Simulation summary

Calculations on triclinic TaI3Br2 [P-1] with HSE yield a computed min. direct gap of 2.08 eV. With r²SCAN, we obtain for cubic K2LiCuF6 [Fm-3m] a computed min. direct gap of 2.03 eV. Calculations on hexagonal BaAgSb [P-6m2] with HSE yield a computed min. direct gap of 1.34 eV. Calculations on Rb3Ag3As2 [R-3m] with HSE yield a computed min. direct gap of 1.91 eV. With HSE, we obtain for BaTiS3 [C2221] a computed min. direct gap of 0.58 eV and a theoretical density of 4.03 g/cm^3. In experiments on BaTiS3 (hexagonal room-temperature phase, P63cm), the band gap is 0.3 eV (300 K, scanning tunnelling spectroscopy). Calculations on monoclinic As5Te7I [Cm] with HSE yield a computed min. direct gap of 0.78 eV. Calculations on trigonal NaBaAl4O6N [P31c] with HSE yield a computed min. direct gap of 6.45 eV. With r²SCAN, we obtain for KC4N3 [P-1] a computed min. direct gap of 4.18 eV. With HSE, we obtain for KIO2F2 [Pca21] a computed min. direct gap of 4.96 eV. With HSEsol, we obtain for tetragonal Cs2PdI2Br4 [I4/mmm] a computed min. direct gap of 1.04 eV, a computed band gap with SOC of 0.71 eV, a theoretical density of 4.93 g/cm^3 and an energy relative to competing phases of 29 meV/atom. Calculations on rock salt strontia with HSE yield a computed min. direct gap of 4.88 eV. In experiments on it, the smallest direct gap is 5.79 eV (NaCl structure, 2 K, at X). With r2SCAN+rVV10, we obtain for orthorhombic CsSrPSe4 [Pnma] a computed min. direct gap of 2.01 eV. Calculations on Al4GeAs4O18 [Cmm2] with r²SCAN yield a computed min. direct gap of 1.79 eV. Calculations on tetragonal CaBeCl4 [I4_1/a] with PBE0 yield a computed min. direct gap of 7.70 eV and a theoretical density of 2.45 g/cm^3. With HSE, we obtain for monoclinic OsSbP [P2_1/c] a computed min. direct gap of 1.27 eV. Calculations on YBiO2Br2 [Pmma] with HSE yield a computed min. direct gap of 4.83 eV.